| compound | space group | theory | mean atomic volume [Å³ per atom] | measured |
|---|---|---|---|---|
| PdHgCu3 | C2/c | r²SCAN+rVV10 | 14 | - |
| MnCu<sub>3</sub> | Pm-3m, cubic | r²SCAN | 12 | - |
| orthorhombic ordered Rb0.2K0.8At | Immm, #71 | r²SCAN+rVV10 | 47 | - |
| zinc-blende indium nitride | - | HSE | 15 | InN (P63mc): volume = 15.39 Å³/atom (diffraction) |